Calculated properties

Boltzmann equation in r2SCAN run on Zn2GeSe4 (space group I-42m), temperature: 300 finished: mean lattice thermal conductivity at 300 K by the Boltzmann equation in r2SCAN = 6.95 W/(m K), lattice thermal conductivity in its worst direction at 300 K by the Boltzmann equation in r2SCAN = 5.64 W/(m K), ratio of the best direction's lattice thermal conductivity to the worst's at 300 K by the Boltzmann equation in r2SCAN = 1.70, mean width of the phonons, as a share of their frequency, at 300 K by the Boltzmann equation in r2SCAN = 1.00 %, share of the lattice thermal conductivity that is tunnelling between modes at 300 K by the Boltzmann equation in r2SCAN = 1.00 %
r2SCAN shifted to the HSE06 gap run on CaHfGe2O7 (space group C2) finished: onset of direct absorption at 1 per μm = 5.97 eV, computed onset above band gap = 0.08 eV, onset of direct absorption at 10 per μm = 6.90 eV, direct absorption at 589 nm = 0.00 per μm, efficiency of an ideal solar cell 0.5 μm thick by direct absorption = 0.0 %
r2SCAN+rVV10 run on BaSn5Te7 (space group Cmcm, no. 63) finished: states at the Fermi level per eV per atom of its element (Ba 5d) = 0.21, states at the Fermi level per eV per atom of its element (Sn 5s) = 0.30, states at the Fermi level per eV per atom of its element (Sn 5p) = 0.12, states at the Fermi level per eV per atom of its element (Te 5s) = 0.012, states at the Fermi level per eV per atom of its element (Te 5p) = 0.51
r2SCAN+U run on Ag2NiRhF8 (space group P2/m, no. 10) (remark: may be too low, without LO-TO splitting) finished: highest phonon frequency = 519 cm-1
r2SCAN meta-GGA run on HfZrNiCu (space group Amm2, no. 38) finished: states at Fermi level with spin-orbit coupling = 0.74 per eV per atom, cohesive energy with spin-orbit coupling = 5.31 eV/atom
r2SCAN+U run on Co2F5 (space group P-1, no. 2) finished: energy above hull = 28 meV/atom, density = 4.38 g/cm³
r2SCAN+U run on Na2CoGeO4 (space group Pc, no. 7) finished: other spins edge below the valence band top = 0.61 eV, other spins edge above the conduction band bottom = 0.21 eV
r2SCAN meta-GGA run on MnPd3Ge2 (space group Pmc2_1, no. 26) finished: volume = 15 Å³ per atom
DFT-LDA run on Zr2VCo2Cu (space group C2/m, no. 12) finished: density of states within about 0.4 eV of the Fermi level = 1.117 states/eV per atom
r2SCAN meta-GGA run on Sc3Pd3Al2 (space group P6_3/mcm, no. 193) finished: unscreened plasma energy of free electrons = 3.56 eV, least unscreened plasma energy over polarisations = 3.05 eV, lowest plasmon = 13.21 eV, plasmonic quality −ε1/ε2 at 633 nm = 0.31, sunlight absorbed by an opaque piece = 40 %, daylight through a 10 nm film = 30 %
HSE06 hybrid DFT run on Ag2GeS3 (space group Imm2, no. 44), (100)-oriented surface, 5.7 Å thick finished: computed band gap = 1.9 eV; vs expt.: bulk Ag2GeS3 (Cmc21): band gap = 2.04 eV (powder, UV-vis diffuse reflectance)
r2SCAN+U run on Mn2Fe3Sn(PO4)6 (space group P1, no. 1) finished: states at the Fermi level per eV per atom of its element (Mn 3d) = 1.32, states at the Fermi level per eV per atom of its element (Fe 3d) = 0.024, states at the Fermi level per eV per atom of its element (Sn 5s) = 0.002, states at the Fermi level per eV per atom of its element (Sn 5p) = 0.003, states at the Fermi level per eV per atom of its element (P 3p) = 0.007, states at the Fermi level per eV per atom of its element (O 2p) = 0.12
DFT (PBEsol) run on MgHfZrAg (space group P4mm, no. 99), (110)-oriented surface, 11.1 Å thick finished: work function = 3.9 eV
r2SCAN meta-GGA run on MgAu5Ga (space group P4/mmm, no. 123) finished: mean interband ε2 from 800 to 2500 nm = 32
r2SCAN meta-GGA run on Zr3In (space group Pm-3m), (110) surface finished: surface energy = 1.9 J/m²
r2SCAN meta-GGA run on TbRuGa3 (space group Pm-3m) finished: elastic constant (C11) = 185 GPa, elastic constant (C12) = 90.5 GPa, elastic constant (C44) = 83.4 GPa
r2SCAN meta-GGA run on beta-Ga2O3 (space group C2/m, no. 12) finished: mean surface energy of the equilibrium shape = 0.94 J/m², share of the equilibrium shape on its main form of face = 42 %, flatness of the equilibrium shape = 1.49, elongation of the equilibrium shape = 1.29, sphericity of the equilibrium shape = 0.82, formation energy of a 5 nm particle = -1.997 eV per atom
r2SCAN shifted to the HSE06 gap+SOC run on SrCa2Po3 (space group Immm, no. 71) finished: computed onset above band gap = 0.45 eV, onset of direct absorption at 10 per μm = 2.33 eV, direct absorption at 589 nm = 3.1 per μm, efficiency of an ideal solar cell 0.5 μm thick by direct absorption = 19.2 %
GW (G0W0@r2SCAN) run on GaAl2Bi3 (space group Imm2, no. 44), keeping the GaAl2Sb3 lattice finished: computed smallest direct gap = 0.469 eV
HISS run on Rb3LuCl6 (space group R-3, no. 148) finished: elastic Debye temperature = 138.6 K
r2SCAN meta-GGA run on BaAl2(P2O7)2 (space group P-1) finished: highest polar longitudinal frequency = 1314 cm-1
r2SCAN+rVV10 and r2SCAN run on BaSrAuSb (space group F-43m, no. 216) finished: strongest infrared line = 109 cm-1, strongest infrared line's intensity = 873 km/mol, total infrared intensity = 903 km/mol, highest polar longitudinal frequency = 137 cm-1
r2SCAN meta-GGA run on Cd6HgSe3Te4 (space group R3m, no. 160) finished: hole mass (harmonic mean over directions) = 0.179 m_e
r2SCANh run on Fe2VAl (space group P4/mmm, no. 123) finished: computed band gap = 0.0 eV
r2SCAN+rVV10 run on Pt3Bi4Te2 (space group P31m, no. 157) finished: unscreened plasma energy of free electrons = 4.89 eV, least unscreened plasma energy over polarisations = 4.43 eV, lowest plasmon = 16.92 eV, plasmonic quality −ε1/ε2 at 633 nm = 0.20, sunlight absorbed by an opaque piece = 34 %, daylight through a 10 nm film = 21 %
r2SCAN meta-GGA run on Mn3Rh (space group I4/mmm, no. 139) finished: nearest neighbours (Mn–Mn) = 2.68 Å, nearest neighbours (Mn–Rh) = 2.70 Å
HSE06 hybrid DFT run on CaZn2SiAs (space group I4mm, no. 107) finished: computed band gap = 0.0 eV
SevenNet-l3i5 (machine-learned potential) run on CrNi2 (space group Immm, no. 71), keeping the MoNi2 lattice finished: lowest optical phonon at the zone centre (negative if imaginary) = 120.7 cm⁻¹
r2SCAN meta-GGA run on Ba5Pd2Au (space group I4/mcm, no. 140) finished: mean Bader charge (Ba) = 0.96 e, mean Bader charge (Pd) = -1.48 e, mean Bader charge (Au) = -1.84 e
r2SCAN+rVV10 run on KBi(C2O4)2·5H2O (space group Fdd2, no. 43) finished: electrons per atom (filled shells, K 3p) = 6.0, band centre from the valence band top (filled shells, K 3p) = -11.20 eV, electrons per atom (filled shells, Bi 6s) = 1.9, band centre from the valence band top (filled shells, Bi 6s) = -8.07 eV, electrons per atom (filled shells, Bi 6p) = 1.2, band centre from the valence band top (filled shells, Bi 6p) = -5.37 eV
r2SCAN+SOC run on Cs2Zr(IO3)6 (space group R-3, no. 148) finished: valence spin splitting = 0.00 meV, valence spin splitting coefficient α = 0.00 eV Å, conduction spin splitting = 0.00 meV, conduction spin splitting coefficient α = 0.00 eV Å
r2SCAN meta-GGA run on ScHf3Zr6 (space group C2/m, no. 12) finished: mean Bader charge (Sc) = 1.24 e, mean Bader charge (Hf) = -0.55 e, mean Bader charge (Zr) = 0.07 e